Calculated properties

MS2 run on modified-fluorite RuO2 finished: lattice constant a = 4.836 angstrom; vs experiment: a = 4.859 Å (time-of-flight neutron powder diffraction)
r2SCAN run on Sn2Ge5Te7 (R-3m), uniaxially strained by -2% along [0001] finished: lattice constant a = 4.323 angstrom, lattice constant c = 72.48 angstrom, volumetric mass density = 6.345 g/cm^3, nearest-neighbor distance averaged over all atoms = 3.015 angstrom, distance from germanium to the closest atom in its first coordination shell = 2.991 angstrom, maximum distance from Ge to its first-shell neighbors = 3.000 angstrom
r2SCAN run on SnNi4Y (Cmmm) finished: lattice constant a = 5.010 angstrom, lattice constant b = 8.824 angstrom, lattice constant c = 4.071 angstrom, volumetric mass density = 8.164 g/cm^3, nearest-neighbor distance averaged over all atoms = 2.525 angstrom, mean Sn–neighbor distance (8 nearest neighbors) = 2.573 angstrom
r2SCAN run on Ge7Si4C3 (R3m) finished: lattice constant a = 3.641 angstrom, lattice constant c = 62.92 angstrom, volumetric mass density = 4.529 g/cm^3, nearest-neighbor distance averaged over all atoms = 2.126 angstrom, distance from silicon to the closest atom in its first coordination shell = 1.886 angstrom, maximum distance from Si to its first-shell neighbors = 2.397 angstrom
r2SCAN run on Ga3Au4La (P4/mmm) finished: lattice constant a = 4.490 angstrom, lattice constant c = 7.976 angstrom
r2SCAN run on wurtz-stannite ZnCu2SiS4, uniaxially strained by +0.75% along [001] finished: lattice constant a = 7.299 angstrom, lattice constant b = 6.398 angstrom, lattice constant c = 6.161 angstrom, volumetric mass density = 4.026 g/cm^3, nearest-neighbor distance averaged over all atoms = 2.202 angstrom, distance from zinc to the closest atom in its first coordination shell = 2.322 angstrom; vs experiment: ZnCu2SiS4 (Pmn21): a = 7.437, b = 6.4, c = 6.139 Å (296 K, diffraction, on the paper's own axes); unstrained ZnCu2SiS4 (orthorhombic, Pmn21): density = 3.964 g/cm³ (calculated from X-ray cell)
r2SCAN run on TaTi5Sb2 (P-4m2) finished: lattice constant a = 5.203 angstrom, lattice constant c = 5.246 angstrom, volumetric mass density = 7.760 g/cm^3, nearest-neighbor distance averaged over all atoms = 2.672 angstrom, distance from titanium to the closest atom in its first coordination shell = 2.585 angstrom, maximum distance from Ti to its first-shell neighbors = 3.298 angstrom
PBEsol run on Ir7Mo (Fm-3m) finished: lattice constant a = 7.676 angstrom
r2SCAN run on Co4NbTa (P63mc) finished: lattice constant a = 4.784 angstrom, lattice constant c = 7.862 angstrom, volumetric mass density = 10.86 g/cm^3, nearest-neighbor distance averaged over all atoms = 2.507 angstrom
r2SCAN+D3(BJ) run on InGeS3 (P-31m) finished: lattice constant a = 6.292 angstrom, lattice constant c = 6.534 angstrom, volumetric mass density = 4.205 g/cm^3, nearest-neighbor distance averaged over all atoms = 2.311 angstrom
PBE run on Au2LaGe2 (I4/mmm) finished: lattice constant a = 4.499 angstrom, lattice constant c = 10.586 angstrom; vs experiment: a = 4.422, c = 10.45 Å (ThCr2Si2-type tetragonal, 300 K, powder XRD)
r2SCAN run on CuAu (Pmmn) finished: lattice constant a = 2.782 angstrom, lattice constant b = 3.484 angstrom, volumetric mass density = 14.75 g/cm^3, nearest-neighbor distance averaged over all atoms = 2.607 angstrom; vs experiment: CuAu (tetra-auricupride, P4/mmm): density = 15.03 g/cm³
r2SCAN run on LuYO3 (P21/m) finished: lattice constant a = 5.430 angstrom, lattice constant b = 3.702 angstrom, lattice constant c = 8.042 angstrom, volumetric mass density = 6.443 g/cm^3, nearest-neighbor distance averaged over all atoms = 2.165 angstrom, lattice parameter β (conventional cell) = 96.11 degrees
HSE06 run on Ta2LiNaS4 (P-3m1) finished: lattice constant a = 3.352 angstrom, lattice constant c = 13.56 angstrom, volumetric mass density = 6.542 g/cm^3, nearest-neighbor distance averaged over all atoms = 2.531 angstrom
PBEsol run on AlGa3P2Sb2 (P3m1) finished: lattice constant a = 4.076 angstrom, lattice constant c = 13.51 angstrom, volumetric mass density = 4.627 g/cm^3, nearest-neighbor distance averaged over all atoms = 2.442 angstrom
HSE06 run on Sr2TiPtO6 (I4/m) finished: lattice constant a = 5.520 angstrom, lattice constant c = 7.883 angstrom, volumetric mass density = 7.108 g/cm^3, nearest-neighbor distance averaged over all atoms = 2.080 angstrom
HSE06 run on NaInGe2O6 (C2/c) finished: lattice constant a = 10.29 angstrom, lattice constant b = 9.213 angstrom, lattice constant c = 5.634 angstrom; vs experiment: a = 10.222, b = 9.181, c = 5.593 Å (single crystal, 293 K, single-crystal X-ray diffraction, on the paper's own axes)
SCAN run on Ag2GeS3 (Cmc21) finished: lattice constant a = 11.767 angstrom, lattice constant b = 7.019 angstrom, lattice constant c = 6.451 angstrom; vs experiment: a = 11.791, b = 7.079, c = 6.344 Å (diffraction, on the paper's own axes)
r2SCAN run on Sn2ZnNa6 (C2/m) finished: lattice constant a = 9.988 angstrom, lattice constant b = 5.442 angstrom, lattice constant c = 9.306 angstrom, volumetric mass density = 2.923 g/cm^3, nearest-neighbor distance averaged over all atoms = 2.959 angstrom, lattice parameter β (conventional cell) = 98.08 degrees; vs experiment: a = 10.077, b = 5.473, c = 9.316 Å (single crystal, 293 K, single-crystal X-ray diffraction, on the paper's own axes)
r2SCAN+D4 run on black orthorhombic PbCsI3 finished: lattice constant a = 9.047 angstrom, lattice constant b = 12.504 angstrom, lattice constant c = 8.456 angstrom; vs experiment: a = 10.45, b = 4.796, c = 17.76 Å (single crystal, 295 K, single-crystal X-ray diffraction, on the paper's own axes)
r2SCAN run on Al2Co3Mn (P-3m1) finished: lattice constant a = 4.009 angstrom, lattice constant c = 9.839 angstrom
r2SCAN run on Au (Fm-3m) finished: lattice constant a = 4.123 angstrom, volumetric mass density = 18.66 g/cm^3, nearest-neighbor distance averaged over all atoms = 2.916 angstrom, distance from gold to the closest atom in its first coordination shell = 2.916 angstrom, maximum distance from Au to its first-shell neighbors = 2.916 angstrom; vs experiment: a = 4.079 Å (fcc, 298 K, X-ray diffraction), density = 19.3 g/cm³ (fc cubic, 293 K)
r2SCAN run on SnGaTi4 (P-6m2) finished: lattice constant a = 4.622 angstrom, lattice constant c = 5.552 angstrom, volumetric mass density = 6.141 g/cm^3, nearest-neighbor distance averaged over all atoms = 2.690 angstrom, distance from gallium to the closest atom in its first coordination shell = 2.669 angstrom, maximum distance from Ga to its first-shell neighbors = 2.998 angstrom
r2SCAN run on BeGeN2 (I-42d) finished: lattice constant a = 4.182 angstrom, lattice constant c = 8.439 angstrom, volumetric mass density = 4.934 g/cm^3, nearest-neighbor distance averaged over all atoms = 1.796 angstrom, distance from nitrogen to the closest atom in its first coordination shell = 1.774 angstrom, maximum distance from N to its first-shell neighbors = 1.861 angstrom
HSE06 run on A-type Y2O3 (P-3m1) finished: lattice constant a = 3.645 angstrom, lattice constant c = 5.837 angstrom, volumetric mass density = 5.584 g/cm^3, nearest-neighbor distance averaged over all atoms = 2.263 angstrom, mean Y–neighbor distance (7 nearest neighbors) = 2.366 angstrom; vs experiment: Y2O3 (bcc, Ia-3): density = 5.03 g/cm³
HSE06+D3 run on CO2 (P42/mnm), at p = 1 GPa (remark: doubtful: two programs disagree under rVV10) finished: lattice constant a = 4.186 angstrom, ΔV/V_0 = -9.242 %
HSE06 run on Ca4GeSe5 (I4) finished: lattice constant a = 9.338 angstrom, lattice constant c = 5.920 angstrom, volumetric mass density = 4.039 g/cm^3, nearest-neighbor distance averaged over all atoms = 2.855 angstrom
r2SCAN run on AlCo2Ti (P4/mmm), Zr(Ti) defect, substitution level 1/8 finished: lattice constant a = 4.123 angstrom, lattice constant c = 2.935 angstrom, average nearest-neighbor distance at the 8-coordinate dopant site = 2.583 angstrom, lattice volume change on a per-atom basis = 1.680 %
r2SCAN run on CdTlCl3 (Imma), Hg(Tl) defect, substitution level 1/6 finished: lattice constant a = 7.327 angstrom, lattice constant b = 10.14 angstrom, lattice constant c = 7.285 angstrom, average nearest-neighbor distance at the 5-coordinate dopant site = 3.024 angstrom, lattice volume change on a per-atom basis = -1.028 %
r2SCAN run on PtRu3 (Imm2) finished: lattice constant a = 2.726 angstrom, lattice constant b = 8.657 angstrom, lattice constant c = 4.721 angstrom, volumetric mass density = 14.86 g/cm^3, nearest-neighbor distance averaged over all atoms = 2.651 angstrom, distance from ruthenium to the closest atom in its first coordination shell = 2.648 angstrom
HSE06 run on La2O2ClI (P4mm) finished: lattice constant a = 4.099 angstrom, lattice constant c = 8.500 angstrom, volumetric mass density = 5.489 g/cm^3, nearest-neighbor distance averaged over all atoms = 2.694 angstrom, mean Cl–neighbor distance (8 nearest neighbors) = 3.240 angstrom
r2SCAN run on SnNbTi2 (Fm-3m), As(Sn) defect, substitution level 1/8 finished: lattice constant a = 6.544 angstrom, average nearest-neighbor distance at the 8-coordinate dopant site = 2.774 angstrom, lattice volume change on a per-atom basis = -1.381 %